Computed values

crystal, symmetry, case, measured, method, remark, result
tetragonal PbAl, No. 123, -, -, EAM (force field), doubtful: the cell and its end members may not have kept one structure, enthalpy of mixing ΔH_mix with respect to pure Fm-3m lead and Fm-3m aluminum 234.5 meV atom⁻¹
1T-palladium ditelluride, -, "biaxial ε_∥ = -0.8%, (0001) plane", "unstrained PdTe2 (P-3m1): resistivity 23 μΩ cm (single crystal, 295 K, electrical transport), electron–phonon coupling constant 0.59 (polycrystal, by McMillan's formula, McMillan formula with mu* = 0.13); unstrained PdTe2 (hexagonal layered P-3m1): resistivity 24 μΩ cm (single crystal, in the basal plane, 300 K, four-probe electrical resistivity)", GGA-PBEsol, -, "softest optical mode frequency at q = 0 (negative if unstable) 79.26 cm⁻¹; ρ_ab (phonon-limited, 300 K) 16.70 μΩ·cm; phonon-limited resistivity along the c axis at room temperature 19.76 μΩ·cm; λ_ep 0.528; electronic mean free path at room temperature 8.161 nm"
hexagonal CuErGe, No. 186, -, -, GGA-PBE, -, crystal density 9.04 g/cm3; energy relative to competing phases -58 meV atom⁻¹; density of states at the Fermi level 0.15 per eV per atom
orthorhombic Li2ZnCl4 (lithium zinc chloride), No. 31, -, -, r2SCAN+rVV10, -, net magnetization 0.00 μB per atom
trigonal CdBeSSe, No. 156, -, -, DFT-LDA, -, CBM effective mass 0.14 m0
BiSb3Se2Te4, -, "neutral Sb-on-Se antisite (next to 1 Bi and 5 Sb) in a sheet, 20-atom cell", -, LAK, -, workfunction 4.95 eV
trigonal AlCuCaSb2 (11-20) surface, No. 156, 4.4 Å slab, -, GGA-PBEsol, -, calculated min. direct gap 1.426 eV
monoclinic Bi2O6C4, No. 12, -, -, r²SCAN, -, optical permittivity ε_opt 5.11
rhombohedral PdBr2 (palladous bromide), No. 166, -, PdBr2 (C2/c): volume 27.39 Å³/atom (diffraction), DFT-LDA, -, cell volume per atom 22.2 A^3/atom
hexagonal AlCuNd, No. 189, -, -, r²SCAN, -, crystal density 6.36 g/cm3; energy relative to competing phases -13 meV atom⁻¹; density of states at the Fermi level 0.67 per eV per atom
monoclinic AgYTl4Te4, No. 11, -, -, r2SCAN+rVV10, -, bulk modulus B 27 GPa
trigonal In2GaP2As, No. 156, "neutral vacancy on the In sublattice (next to 4 P), 24-atom supercell, elemental reference states", -, DFT-LDA, doubtful, E_f 3.78 eV
tetragonal Al2NaKSe4, No. 124, -, -, r2SCAN+rVV10, -, static dielectric constant ε_0 9.8
trigonal MoSSe, No. 156, "biaxial ε_∥ = +0.75%, (0001) plane", -, GFN1-xTB (tight binding), doubtful: it relaxed to a cell whose proportions differ from the given one's by over 8%, "hole effective mass (harmonic mean over directions) 1.414 m0; energy relative to the unstrained structure 1.128 meV atom⁻¹; average in-plane normal stress (+ tensile, − compressive) 1.242 GPa"
hexagonal HgLi4As2, No. 194, -, -, r²SCAN, -, net magnetization 0.00 μB per atom
tetragonal CmAsTe, No. 139, -, -, r2SCAN+rVV10, -, cell volume per atom 25.7 A^3/atom